crystal  space group  system  functional  volume [Å3/atom]  measured
galena (PbS)  Fm-3m  -1.5% biaxial strain in the (001) plane  PBEsol  25  unstrained PbS (Fm-3m): volume 25.86 Å³/atom (120 K, diffraction)
Rb$_{2}$SrSe$_{2}$O$_{6}$  R$\bar{3}$m  -  r²SCAN  19  -
MgGeN$_{2}$  R3m  (0001) in-plane biaxial strain of -2.4%  PBE  12  -
FeBaNa$_{2}$O$_{5}$  P4/nmm  -  r2SCAN+U  13  -
BeB$_{2}$CN$_{4}$  Cm  -  r2SCAN+rVV10  9  -
A15 V$_{3}$Si  -  under 9 GPa  PBE  12  V3Si (Pm-3n) at ambient pressure: volume 13.15 Å³/atom (diffraction)
SbAsO4  P21/m  -  r2SCAN+D4  15  volume 14.65 Å³/atom (diffraction)
Tl$_{3}$Sr$_{5}$  I4/mcm  -  r2SCAN+rVV10  38  -
VZnSrN$_{3}$  Cc  -  BEEF-vdW  14  -
Ca$_{6}$As$_{2}$ICl$_{2}$Br$_{3}$  Pmm2  -  PBEsol  29  -
TlRhCs$_{2}$H$_{6}$  Fm$\bar{3}$m  -  r²SCAN  17  -
Ba3GeO  Imma  -  HSE06  31  -